The electron affinity is 7.3 kJ/mol for Ti, 20 kJ/mol for Gd, 11 kJ/mol for Pr and 64 kJ/mol for Co.